Simulation summary

When FrYbSe2 (R-3m) is calculated with r2SCAN+rVV10, the dNN(Yb–Se) is 2.86 Å and the dNN(Fr–Se) is 3.63 Å. We ran Boltzmann equation in r2SCAN on CuTaWSe4 (Pmn2_1) (temperature: 300) and found that its r2SCAN BTE lattice thermal conductivity at 300 K, averaged over x, y and z is 9.74 W/(m K), its worst-direction phonon thermal conductivity kph at 300 K (Boltzmann transport, r2SCAN) is 3.72 W/(m K), its r2SCAN Boltzmann-transport lattice thermal conductivity anisotropy (highest/lowest direction) at 300 K is 3.51, its mean relative spectral width of the phonon modes at 300 K from Boltzmann transport theory at the r²SCAN level is 1.17 % and its proportion of κL due to wave-like phonon tunnelling at 300 K (Boltzmann equation, r2SCAN) is 0.79 %. When Y3PdSn3 (C2/m) is calculated with DFT-r2SCAN, the bulk elastic modulus is 79 GPa. When Y2In (P6_3/mmc) is calculated with DFT-r2SCAN, the atomic volume is 28 A^3/atom. Experiment gives it a volume of 28.26 Å³/atom (diffraction).